[GGA-PBEsol] Heusler Ru2MnGa (space group Fm-3m): electron-phonon resistivity at 300 K = 32.0 μΩ cm
[r²SCAN] Co₅SnY₁₂ (space group Immm, no. 71): DOS at the Fermi level = 0.49 per eV per atom
[r2SCAN with HSE06 band edges] chalcopyrite copper aluminium disulphide, Gd substituting for Cu: number of unpaired spins in the +2 charge state (4f electrons not counted) = 0.00, number of unpaired spins in the 0 charge state (4f electrons not counted) = 0.00, number of unpaired spins in the -1 charge state (4f electrons not counted) = 1, number of unpaired spins in the -2 charge state (4f electrons not counted) = 0.00
[r²SCAN] AgAuF₃ (space group P2₁/c, no. 14): formation energy from the elements = -1.15 eV atom⁻¹
[r²SCAN] CaCu2GeS4 (space group I-42m): elastic tensor component C11 = 104 GPa, elastic tensor component C12 = 68.8 GPa, elastic tensor component C13 = 59.3 GPa, elastic tensor component C33 = 57.4 GPa, elastic tensor component C44 = 25.6 GPa, elastic tensor component C66 = 16.4 GPa
[r2SCAN+U] elpasolite Br₆CeCs₂Li: me* = 42.00 m0
[r2SCAN+rVV10] fcc Cu (111)/trigonal Er₂O₂Se (0001) stack: shortest interatomic distance across the interface = 2.11 Å, dipole-induced potential shift at the interface = 1.38 eV
[r2SCAN with HSE06 band edges] O₄PdTi (space group I4₁md, no. 109), C substituting for O, Wyckoff position 8b (0, 0.31, 0.99), chemical potentials fixed by the host's decomposition products (remark: further charges may be stable): formation energy (charge 0, Fermi level at VBM) = 8.30 eV
[r²SCAN] L21 Ag₂InNd: ε2 at 3 eV excluding the intraband (Drude) term = 13, ε2 at 5 eV excluding the intraband (Drude) term = 7.6
[HSE06 + spin-orbit coupling] N₁₂P₆TeZn₄ (space group I4̄3m, no. 217), n-type conduction: thermoelectric power at room temperature and a carrier density of 1e+18 cm⁻³ = -576 uV/K, thermoelectric power at room temperature and a carrier density of 1e+19 cm⁻³ = -379 uV/K, thermoelectric power at room temperature and a carrier density of 1e+20 cm⁻³ = -194 uV/K, thermoelectric power at room temperature and a carrier density of 1e+21 cm⁻³ = -57 uV/K
[HSE] elpasolite-type AlCs₂F₆Na, (001) biaxial strain, ε = +2%: atomic volume = 16.5 Å³/atom [experiment: unstrained AlCs2F6Na (R-3m): volume 16.46 Å³/atom (diffraction)]
[r²SCAN] CdNi₄Sc (space group F4̄3m, no. 216), -2% strain applied along the [001] axis (remark: without LO-TO splitting): highest phonon wavenumber at q = 0 (without LO–TO splitting) = 349 1/cm
[GGA-PBEsol] ordered Mg₀.₂₅Cd₀.₇₅S₀.₅Se₀.₅ (space group R3m, no. 160): minimum optical phonon frequency ω_min at the Γ point (imaginary modes negative) = 28.70 1/cm
[r²SCAN] O₅Pd₂Sr₃ (space group Immm, no. 71): onset of interband transitions = 1.58 eV, solar absorptance at zero transmittance = 78 %, visible light transmittance of a 10 nm film = 62 %, hyperbolic window width = 0.19 eV, avg. Im ε_inter for λ from 800 to 2500 nm = 0.19
[HSE06 + spin-orbit coupling] O₂₅Ta₉V (space group I4̄, no. 82), n-type conduction: maximum PF/τ at room temperature = 5.2 ×10¹⁰ W/(m K² s), maximum PF/τ at 600 K = 7.5 ×10¹⁰ W/(m K² s), maximum PF/τ at 900 K = 9.8 ×10¹⁰ W/(m K² s)
[r²SCAN] Cu₂GaPt₃ (space group Cmmm, no. 65): reflectance at 450 nm = 55 %, reflectance at 550 nm = 55 %, reflectance at 633 nm = 58 %, reflectance at 650 nm = 59 %
[r²SCAN] H₄LiRbZn (space group P2₁/m, no. 11): density of states effective mass for electrons = 1.7 m0, NC (300 K) = 5.4e+19 per cm³, energy offset of the second conduction band from the first = 0.16 eV, effective hole mass = 3.9 m0, hole DOS mass mdh = 6.5 m0, effective density of states in the valence band at room temperature = 4.2e+20 per cm³
[HSE] ordered ZnSe₀.₅S₀.₅ (space group P3m1, no. 156), F substituting for S: (1+/1-) level relative to the valence band maximum = 2.11 eV, (1+/1-) level's depth below the conduction band minimum = 0.55 eV
[GGA-PBEsol] SrIn2CdCl6 (space group R3): arithmetic mean of the Voigt and Reuss shear moduli = 5.99 GPa, Young's modulus (Voigt–Reuss–Hill average) = 16.56 GPa, C11 = 39.80 GPa, C12 = 30.05 GPa, C13 = 19.24 GPa
[r2SCAN+rVV10] AlTi₂ (space group P6̄2m, no. 189): density of states within about 0.2 eV of the Fermi energy = 0.581 states/eV per atom
[r²SCAN] AlLa₂Pt₃Si₄ (space group P4̄m2, no. 115): DOS at the Fermi level = 0.34 per eV per atom
[r2SCAN+rVV10] C₁₀H₈BrN₃O₂ (space group P1̄, no. 2): elastic tensor component C11 = 18.4 GPa, elastic tensor component C12 = 1.9 GPa, elastic tensor component C13 = 10.4 GPa, elastic tensor component C22 = 50.7 GPa, elastic tensor component C23 = 5.3 GPa, elastic tensor component C33 = 21.2 GPa
[a dielectric-dependent hybrid + spin-orbit coupling] β-Al1.5In0.5O3/β-AlGaO3 on β-Ga2O3(−201) (remark: this method failed a lab check: barrier for holes): VBM of β-Al₁.₅In₀.₅O₃ relative to β-AlGaO₃ = 0.129 eV
[HSE] La2RhNiB2N2 (space group P-4m2): atomic volume = 13.3 Å³/atom